Simulation summary

- InN2STi4 (space group P-6m2, hexagonal), -2.4% biaxial strain parallel to (11-20): HSE06 computed band gap 0.00 eV
- La2OSc2 (space group P4/mmm, tetragonal): r2SCAN computed band gap 0.00 eV
- S2ScTl (space group P63/mmc, hexagonal): r2SCAN computed band gap 1.20 eV; vs measured: band gap 1.51 eV (optical)
- Cr4S3Se3 (space group R3, rhombohedral): HSE06 computed band gap 1.25 eV
- K6TeCl4 (space group Cmcm): r²SCAN+rVV10 computed band gap 1.88 eV
- Sr2AuP (space group Fm-3m): PBEsol0 computed band gap 1.42 eV
- rhombohedral CoLaO3: HSE06 computed band gap 2.61 eV; vs measured: band gap 0.8 eV (perovskite, approximate value)
- rock-salt AgBr, structure relaxed at the r²SCAN level: an optimally tuned hybrid with spin-orbit coupling computed band gap 2.82 eV; vs measured: band gap 2.7 eV (rock-salt)